DFT results

formula & space group & case & functional & remark & result & experiment \\
\hline
calcium magnesium oxide Ca₂MgO₃ & Immm & at a pressure of 3 GPa & DFT-PBEsol & without LO-TO splitting & top zone-centre optical mode 479 1/cm & - \\
Y₆AsP₂Te₃ (131) & C2/m & terminated by 3 Y, with AsP₂Te₃ beneath & r2SCAN+rVV10 & - & workfunction 3.07 eV & - \\
Fe-Au compound Fe₃Au₄ & I4/mmm & - & DFT (r2SCAN) & - & net spin moment 1.31 μB/atom & - \\
C₂₀H₂₈Cd₃N₂O₂₀ & P-1 & - & hybrid DFT (HSE06) & - & computed band gap Eg 4.09 eV & - \\
CuSn(NH3)2(OH)6 & P-1 & - & r2SCAN+U+rVV10 & - & average volume of nitrogen atoms by Bader partitioning 13.9 Å³; average volume of hydrogen atoms by Bader partitioning 2.4 Å³; average volume of copper atoms by Bader partitioning 10.5 Å³; average volume of tin atoms by Bader partitioning 9.9 Å³; average volume of oxygen atoms by Bader partitioning 14.9 Å³ & - \\
AgMg2AlTe4 & I-42m & - & r2SCAN+rVV10 & - & mean phonon frequency ⟨ω⟩ for Ag atoms 74 1/cm; mean phonon frequency ⟨ω⟩ for Mg atoms 230 1/cm; mean phonon frequency ⟨ω⟩ for Al atoms 282 1/cm; mean phonon frequency ⟨ω⟩ for Te atoms 101 1/cm & - \\
lithium magnesium silicide Li₂MgSi & P-43m & Zn substitutional on Li, 1a position with (x, y, z) = (0, 0, 0) & hybrid DFT (HSE06) & - & transition level ε(+/0) measured from the VBM 0.48 eV; donor ionization energy (+/0) 0.02 eV & - \\
In₂Se₃ (diindium triselenide) & P-3m1 & - & r2SCAN+rVV10 & has imaginary modes; without LO-TO splitting & top zone-centre optical mode 210 1/cm & In2Se3 (3-layer polytype, R3m): highest zone-centre phonon 250 cm⁻¹ (295 K, micro-Raman) \\
titanium molybdenum sulfide TiMo₂S₆ & Cm & - & r2SCAN+D3(BJ) & - & lattice constant a 12.20 Å; b-axis length 3.214 Å; lattice constant c 9.568 Å; mass per unit volume 4.415 g/cm^3; nearest-neighbor distance averaged over all atoms 2.394 Å; angle β between the conventional lattice vectors a and c 119.9 degrees & - \\
BiTeO₄ & C2 & Bi vacancy, 4c site (0.23, 0.51, 0.1) & r2SCAN with HSE06 band edges & further charges may be stable & ZPL energy for electron capture by the 0 charge state 2.19 eV; Franck–Condon relaxation energy on electron trapping by the 0 charge state 2.04 eV; average vibrational quantum for electron capture by a centre of charge 0 27 meV; Huang–Rhys factor (lower bound) for electron capture in the 0 charge state 75.3; classical CC-diagram barrier to nonradiative electron trapping by a defect of charge 0 0.00 eV & - \\
Na2HgO2 & I4/mmm & Hg on Na's site, in the growth that favours it most & r2SCAN with HSE06 band edges & - & defect formation energy at the valence band maximum (q = -1) 3.85 eV & - \\
platinum aluminum silicide Pt₃Al₅Si & C2/c & - & DFT (r2SCAN) & - & C44 51.5 GPa; C55 39.1 GPa; C66 52.8 GPa; C15 6.4 GPa; C25 0.8 GPa; C35 -7.3 GPa & - \\
Ba-Mg-Au compound BaMg₂Au₂ & I4/mmm & - & PBEsol + SOC & - & electron–phonon coupling constant λ 0.31; share of the total EPC constant due to the three lowest-frequency phonon branches 40 %; critical temperature for superconductivity 0.00 K; superconducting Tc from anisotropic theory 0.00 K; phonon-enhanced Sommerfeld coefficient 7.6 mJ/(K² mol of formula units); total DOS at the Fermi level (both spins) 0.49 per eV per atom & - \\
magnesium bismuth antimonide Mg₃BiSb & P3m1 & - & r2SCAN+rVV10 & - & convex hull distance ΔE_hull 6 meV per atom; cohesive energy (E_coh) 2.55 eV/atom; mass per unit volume 5.02 g/cm^3; heat of formation with spin-orbit effects included -0.382 eV/atom & - \\
triclinic rubrene (C₄₂H₂₈) & P-1 & - & SOGGA & doubtful & hole effective mass mh* harmonically averaged over directions 2.765 m₀ & - \\
Mo-Ni-Rh compound MoNiRh & Imm2 & - & DFT (r2SCAN) & - & unscreened intraband plasma energy 5.98 eV; lowest bare plasma energy over all polarisations 4.31 eV; lowest volume plasmon energy Ep 12.01 eV; negative of the ratio of the real to the imaginary part of the permittivity at 633 nm 0.06; αs (opaque sample) 33 %; fraction of daylight transmitted by a 10-nm-thick film 10 % & - \\